ZrSc2Pt3Pd3In3 (space group Imm2), +2% biaxial strain in the (100) plane by PET-MAD-S 1.6 (machine-learned potential) → volume 18.0 Å3/atom
monoclinic indium(III) sulfide (In2S3) (space group C2/m, monoclinic) by optB88-vdW → volume 23.9 Å3/atom [expt.: In2S3 (R-3c): volume = 21.83 Å³/atom (diffraction)]